First-principles data

Task: estimate the DFT-HSE06 result for CaB2O4 (C2/c).
Answer: theoretical least direct gap 7.43 eV

Task: estimate the DFT-r2SCAN result for Fe5O8 (C2/m).
Answer: theoretical least direct gap 0.26 eV

Q: What does HSEsol give for K2Hg6S7 (P-421m)?
A: The theoretical least direct gap is 2.30 eV, the density is 6.12 g/cm³ and the energy above competing phases is 27 meV/atom.
When it is measured, the band gap is 1.51 eV and the density is 6.43 g/cm³ (X-ray density).

Task: estimate the DFT-HSE06 result for Rb2AuRhF6 (Fm-3m).
Answer: theoretical least direct gap 2.90 eV

Q: What does DFT-HSE06 give for tetragonal LiYO2?
A: The theoretical least direct gap is 6.08 eV.

Task: estimate the r2SCAN+rVV10 result for LiAuI2 (F222).
Answer: theoretical least direct gap 1.72 eV

Task: estimate the DFT-HSE06 result for HgCd2S3 (P3m1).
Answer: theoretical least direct gap 1.45 eV

Q: What does DFT-HSE06 give for Ba3Sr2F10 (R-3m)?
A: The theoretical least direct gap is 8.77 eV.

Q: What does DFT-PBE give for Ni2(OH)3Br (P21/m)?
A: The theoretical least direct gap is 0.64 eV.

Task: estimate the r2SCAN+rVV10 result for Mg2Br3Cl (R-3m) (non-spin-polarized).
Answer: theoretical least direct gap 3.62 eV

Task: estimate the DFT-HSE06 result for alpha-NaAlO2 (R-3m).
Answer: theoretical least direct gap 6.84 eV, density 3.62 g/cm³ and energy above competing phases 46 meV/atom
Measurements on it find a density of 3.61 g/cm³ (α-NaFeO2 type, high-pressure form, synthesised at 110 kbar and 900 C).

Q: What does DFT-HSE06 give for MnPSe3 (R-3)?
A: The theoretical least direct gap is 2.43 eV.
As measured, it has an optical gap of 2.5 eV.

Q: What does DFT-HSE06 give for Cs2RbLuF6 (Fm-3m)?
A: The theoretical least direct gap is 8.13 eV.

Q: What does DFT-HSE06 give for CsLaO2 (P63/mmc)?
A: The theoretical least direct gap is 4.30 eV, the density is 5.99 g/cm³ and the energy above competing phases is -55 meV/atom.

Task: estimate the r2SCANh result for Ni3TeO6 (R3).
Answer: theoretical least direct gap 3.15 eV and density 6.46 g/cm³
When it is measured, the optical gap is 2.6 eV (roughly, the onset of strong interband transitions, at 4.2 and 300 K, from optical transmittance, on a single crystal).

Task: estimate the DFT-HSE06 result for RbCrSnSe4 (Pm).
Answer: theoretical least direct gap 1.54 eV

Q: What does DFT-HSE06 give for Mn5As2Te2 (P-3m1)?
A: The theoretical least direct gap is 1.72 eV.

Task: estimate the DFT-HSE06 result for AuAlGeSe4 (I-4).
Answer: theoretical least direct gap 1.99 eV and theoretical band gap with spin-orbit coupling 1.89 eV

Task: estimate the r2SCAN+D4 result for ZrV2O6F2 (C2/m).
Answer: theoretical least direct gap 3.04 eV

Task: estimate the PBE+U result for LiFeF4 (P-421m).
Answer: theoretical least direct gap 3.05 eV

Task: estimate the DFT-HSE06 result for TlScAlF7 (P21).
Answer: theoretical least direct gap 5.74 eV

Task: estimate the r2SCAN+U+rVV10 result for MnFe2O2F4 (Pbcn).
Answer: theoretical least direct gap 2.76 eV

Task: estimate the DFT-HSE06 result for Sr3PbS4 (I4/mmm).
Answer: theoretical least direct gap 2.37 eV and theoretical band gap with spin-orbit coupling 1.61 eV

Q: What does DFT-r2SCAN give for K2Cu2TiS4 (P42/mcm)?
A: The theoretical least direct gap is 2.01 eV.
Experiment gives it a band gap of 2.04 eV (optical absorption).